What is the electron affinity of Ce? It is 58 kJ/mol. The electron affinity of Ni is 112 kJ/mol. Au has an electron affinity of 223 kJ/mol. What is the electron affinity of N? It is zero or negative, since the atom doesn't bind an extra electron. What is the electron affinity of S? It is 200 kJ/mol. In the gas phase, In has an electron affinity of 37 kJ/mol as a free atom.